DFT results

PBE gives δ1-molybdenum mononitride a mean atomic volume of 10.2 Å3/atom. Experimentally, MoN (P63mc) has a volume of 10.01 Å³/atom (diffraction).

r²SCAN gives monoclinic CrTlGeS₄ (No. 10) a mean atomic volume of 23.2 Å3/atom.